r²SCAN run on RhLaO3 in Imma, orthorhombic finished: energy above hull (E_hull) = 27 meV/atom, cohesive energy (E_coh) = 5.94 eV per atom, calculated density = 7.72 g cm⁻³ [expt.: RhLaO3 (perovskite, Pnma): density 7.866 g/cm³ (from unit-cell volume)]
GGA-PBEsol run on RhRuCa2Ge2 in P-4m2, tetragonal finished: incompressibility = 76 GPa
r²SCAN+rVV10 run on amorphous tin indium oxide (Sn0.73In0.27O1.865) (remark: a learned potential made the glass) finished: Born effective charge averaged over In atoms = 3.44 e, Born effective charge averaged over O atoms = -2.11 e, Born effective charge averaged over Sn atoms = 4.11 e
HSE run on Mo0.125W0.875O3 in P21/c, monoclinic, substitutionally disordered alloy finished: theoretical E_gap with SO coupling = 2.81 eV, theoretical band-gap bowing = 0.31 eV, bowing parameter with spin-orbit coupling = 0.24 eV
strained cells' stresses (r²SCAN+rVV10) run on GeSbTe in P3m1, trigonal, temperature: 300, bands: hse06, carriers: electrons, doping: 19 finished: input longitudinal modulus for the AMSET calculation = 67 GPa
HSE run on baddeleyite (ZrO2), C–F defect pair (C_O–F_O) finished: metastable (+6/+5) thermodynamic transition level above the valence band edge = 1.50 eV, metastable (+6/+5) thermodynamic transition level below the conduction band edge = 3.71 eV, metastable (+5/+4) thermodynamic transition level above the valence band edge = 2.91 eV, metastable (+5/+4) thermodynamic transition level below the conduction band edge = 2.30 eV, metastable (+4/+3) thermodynamic transition level above the valence band edge = 2.90 eV, metastable (+4/+3) thermodynamic transition level below the conduction band edge = 2.31 eV
MACE-MPA-0 (machine-learned potential) run on Zr4AsC2S in P-6m2, hexagonal finished: Voigt–Reuss–Hill shear modulus = 93.96 GPa, E_Hill = 235.0 GPa, single-crystal elastic constant C11 = 264.9 GPa, single-crystal elastic constant C12 = 83.27 GPa, single-crystal elastic constant C13 = 111.0 GPa, single-crystal elastic constant C33 = 277.7 GPa
HSE run on BiO2 in C2/c finished: theoretical minimum direct energy gap = 2.40 eV, theoretical E_gap with SO coupling = 2.33 eV [expt.: band gap 2.0 eV (powder), optical gap 2.0 eV (at an unstated temperature)]
r²SCAN run on PtNi2Co2 in C2/m, monoclinic finished: incompressibility = 216 GPa
GGA-PBEsol run on Cu2AuIn in P4/mmm finished: calculated density = 12.12 g cm⁻³, average nearest-neighbor distance = 2.721 Å, a = 4.099 Å, c = 3.581 Å, Cu-site bond length averaged over the 12 nearest neighbours = 2.780 Å
r²SCAN run on Ti2PdPtSn2 in Pm finished: me* (4° from a*) = 1.1 m₀, electron effective mass along the b axis = 1.4 m₀, conduction-band effective mass at 4° from the c axis = 1.6 m₀
r²SCAN+rVV10 run on Bi2O2(TeO3) in Aem2 finished: upper-bound estimate of the polarization reversal barrier Eb = 93.4 meV/atom, upper bound to the double-well depth of the polar distortion = 93.4 meV/atom, nonpolar reference energy per atom above the polar state = 93.4 meV/atom